First-principles data

Q: What does DFT-HSE06 give for theta-aluminium oxide (C2/m)?
A: The calculated lowest direct band-gap energy E$_{dir}$ is 6.890 eV.
In the lab, Al2O3 (α (sapphire), R-3c) shows a band gap of 8.8 eV.

Q: What does TASK give for Ruddlesden–Popper Sr3Ti2O7 (I4/mmm) (+1.5% biaxial strain in the (100) plane, other dimensions held)?
A: The calculated lowest direct band-gap energy E$_{dir}$ is 3.038 eV.

Task: estimate the DFT (LDA) result for 6H-ZnS (P63mc) (at 4.5 GPa).
Answer: calculated lowest direct band-gap energy E$_{dir}$ 2.144 eV
When ZnS (6H, P63mc) at ambient pressure is measured, the band gap is 3.84 eV.

Q: What does GLLB-SC give for ordered BeHg$_{0.5}$Zn$_{0.5}$Te$_{0.5}$Se$_{1.5}$ (Cm)?
A: The calculated lowest direct band-gap energy E$_{dir}$ is 1.288 eV.

Q: What does DFT-r2SCAN give for BSi$_{2}$P (I-42d) (at 4 GPa)?
A: The calculated lowest direct band-gap energy E$_{dir}$ is 0.505 eV.

Task: estimate the DFT-HSE06 result for ordered Ba$_{0.5}$Sr$_{0.5}$Ca$_{2}$P$_{2}$ (C2/m).
Answer: calculated lowest direct band-gap energy E$_{dir}$ 2.423 eV

Task: estimate the DFT-HSE06 result for the (0001) surface of La2O3 (R-3c) (10.3 Å film).
Answer: calculated lowest direct band-gap energy E$_{dir}$ 2.939 eV
In experiments on La2O3 (C-form, Ia-3), the optical gap is 5.6 eV (film, onset of strong absorption, UV absorption edge).

Task: estimate the DD-RSH-CAM+SOC result for CaZrPbO5 (P-1) (+2.4% uniaxial strain along [100]).
Answer: calculated lowest direct band-gap energy E$_{dir}$ 4.167 eV

Task: estimate the r²SCANh result for SrTi$_{3}$O$_{7}$ (strontium titanium oxide) (P2$_{1}$/m).
Answer: calculated lowest direct band-gap energy E$_{dir}$ 4.065 eV

Task: estimate the vdW-DF2 result for C$_{16}$H$_{4}$Br$_{4}$N$_{4}$ (P-1) (+3.6% biaxial strain in the (100) plane, other dimensions held).
Answer: calculated lowest direct band-gap energy E$_{dir}$ 1.730 eV

Q: What does SCAN0 give for LaLuAl$_{2}$O$_{6}$ (lanthanum lutetium aluminum oxide) (P4/mmm) (at 12 GPa)?
A: The calculated lowest direct band-gap energy E$_{dir}$ is 6.355 eV.

Q: What does DFT-r2SCAN give for ordered Cd$_{0.2}$Zn$_{0.8}$Se (R3m) (-2.25% biaxial strain in the (0001) plane, other dimensions held)?
A: The calculated lowest direct band-gap energy E$_{dir}$ is 1.454 eV.
When Cd0.2Zn0.8Se (alloy, zincblende, F-43m) is measured, the band gap is 2.37 eV (film, 300 K, spectroscopic ellipsometry).